Calculated properties

Task: estimate the r²SCAN+rVV10 result for 2L-NiS.
Answer: interlayer normal stiffness 110 GPa/nm, in-plane interlayer spring constant per unit area (k_∥) 19.0 GPa/nm and vertical gap between the layers' outermost atomic centres 2.81 Å

Task: estimate the DFT (LDA) result for a nitrogen-on-sulfur substitution (site 2 of 2) in Ca2S6Y3 [C2/m] (1 in every 18 substituted).
Answer: DOS within ~0.4 eV of E_F 0.197 states/eV per atom

Task: estimate the r²SCAN+rVV10 result for RhS6V2 [C2/m].
Answer: plasma frequency ω_p 2.24 eV, rms Fermi velocity ⟨v_F²⟩^(1/2) 2.81 ×10⁵ m/s, bulk resistivity × electron mean free path 31.0 ×10⁻¹⁶ Ω m², smallest intraband plasma frequency 0.93 eV, maximum plasma frequency 3.42 eV and resistivity × MFP along the best axis 13.8 ×10⁻¹⁶ Ω m²

Q: What does hybrid DFT (HSE06) give for AgScS2 [P-3m1]?
A: The ion-clamped dielectric constant is 7.69, the real part of the refractive index is 2.77, the refractive index anisotropy (Δn) is 0.009, the sub-gap reflectivity R is 0.221 and the electronic polarizability is 12.7 Å³ per formula unit.

Task: estimate the r²SCAN+rVV10 result for Be2Cl6Cu [C2/c].
Answer: energy offset ΔE to the next same-spin valence band 0.00 eV

Task: estimate the DFT (r2SCAN) result for Au3Ta [Pmmn].
Answer: average net Bader charge per Ta atom 1.68 e and average net Bader charge per Au atom -0.56 e

Task: estimate the DFT (r2SCAN) result for C2CoMnSc [I-4m2].
Answer: d_NN(Co–C) 1.91 Å, d_NN(Mn–C) 1.91 Å and d_NN(Sc–C) 2.76 Å

Task: estimate the DFT (r2SCAN) result for Ba2O5Sc2 [Ima2].
Answer: maximum phonon frequency 735 1/cm, highest zone-centre LO frequency 734 1/cm, mean phonon frequency 285 1/cm, first-moment Debye temperature 547 K, largest gap in the phonon spectrum 11 1/cm and zero-point energy correction 53.0 meV per atom

Q: What does rVV10 give for ordered Mg1.5Cd0.5Hf2Co3 [Pm]?
A: The ΔH_f is -0.06 eV atom⁻¹.

Task: estimate the DFT (r2SCAN) result for Bi4Pb3Pd3 [P4/m] (slab: large) (remark: +0.21 eV on another face).
Answer: r²SCAN adsorption energy of H -0.10 eV

Q: What does HSE06+BSE give for the (111) surface of Ba2OsH6 [Fm-3m] (4.6 Å film)?
A: The E_b^exc of the direct-exciton ground state is 1.367 eV and the excitation energy of the lowest-lying bright excitonic state is 1.608 eV.

Q: What does DD-r²SCANH give for GeS2 [I-42d] (under 4 GPa pressure)?
A: The calculated E_g^dir is 3.786 eV.

Q: What does r²SCAN+rVV10 give for GeTe(100) [Fm-3m] with a Ca2Si(100) [Pnma] overlayer?
A: The work of separation (WoS) is 1.15 J/m², the shortest nearest-neighbor distance across the interface is 2.32 Å and the interface dipole is -1.86 eV.

Q: What does DFT (r2SCAN) give for Ca2VO3(AsO4) [Cm]?
A: The elastic stiffness constant C46 is 17.0 GPa.

Task: estimate the PBEsol+DMFT at 600 K with a fixed double counting result for CoMoSi [Pnma].
Answer: smaller of the magnetic-ion shares of the valence and conduction band edge states in DMFT, taken as 0 when no gap exists or a wide band sets it 0.00 %

Task: estimate the DFT (r2SCAN) result for Ga8Sr3Zn3 [Immm].
Answer: average net Bader charge per Sr atom 1.31 e, average net Bader charge per Zn atom -0.14 e and average net Bader charge per Ga atom -0.44 e

Experimentally, O2Te (P41212) has a volume of 14.70 Å³/atom (diffraction).
Q: What does r²SCAN+rVV10 give for O2Te [Pmc2_1]?
A: The V/N is 15.1 Å^3/atom.

Task: estimate the DFT (r2SCAN) result for CaO2Sr [I4_1/amd].
Answer: ion-clamped dielectric constant 3.53, vibrational part of the static dielectric constant 16.6, real part of the refractive index 1.88, refractive index anisotropy (Δn) 0.001, sub-gap reflectivity R 0.093 and electronic polarizability 6.77 Å³ per formula unit

Q: What does DFT (r2SCAN) give for melt-quenched amorphous Fe0.72Nb0.11Si0.09B0.08 (remark: a learned potential made the glass)?
A: The density ρ is 7.40 g/cc.

Q: What does DFT-PBEsol give for GaN2Y [P3m1] (cell parameters taken from YAlN2)?
A: The calculated VBM–CBM gap is 1.03 eV.

Task: estimate the DFT (r2SCAN) result for Sc3CuSn3 [C2/m].
Answer: d_NN(Cu–Sn) 2.55 Å and d_NN(Sc–Sn) 2.89 Å

Q: What does r²SCAN+U+rVV10 give for Cl8CoFe2Tl [P-1]?
A: The average net Bader charge per Tl atom is 0.81 e, the average net Bader charge per Co atom is 1.28 e, the average net Bader charge per Fe atom is 1.49 e and the average net Bader charge per Cl atom is -0.63 e.

Task: estimate the DFT (r2SCAN) result for Co8Sc [I4/mmm].
Answer: average net Bader charge per Sc atom 1.46 e and average net Bader charge per Co atom -0.18 e

Q: What does linear response in r²SCAN give for GaIrY2 [P2_1/m]?
A: The electron-phonon coupling constant λ (r2SCAN) is 0.69.